Computed values

When ilmenite-type LN ((11-20)-plane biaxial strain: -1%) is calculated with HSE06 hybrid DFT, the volume per atom is 11 Å³ per atom. In experiments on unstrained LiNbO3 (R-3), the volume is 11.26 Å³/atom (diffraction).

We ran r2SCAN meta-GGA on LaNiPdSi2 in I-4m2 and found that its volume per atom is 17 Å³ per atom.

When C10H6Cl2N2S2 in No. 2 is calculated with PET-MAD-S 1.6+D3(BJ) (machine-learned potential), the volume per atom is 13 Å³ per atom. As measured, it has a volume of 12.72 Å³/atom (153 K, diffraction).

We ran SCAN on Ge1 Mn1 V1 W1 in No. 216 (remark: not the ground state; doubtful) and found that its volume per atom is 13 Å³ per atom.

When Ge4 In1 Ni3 Y2 in No. 115 is calculated with r2SCAN meta-GGA, the volume per atom is 17 Å³ per atom.

When H4 Li2 Mg1 in No. 55 is calculated with r2SCAN meta-GGA, the volume per atom is 9 Å³ per atom.

When PdRu2O6 in P321 is calculated with r2SCAN meta-GGA, the volume per atom is 10 Å³ per atom.

When Al4 Cu2 Ir1 in No. 65 (under 6 GPa) is calculated with DFT (PBEsol), the volume per atom is 14 Å³ per atom.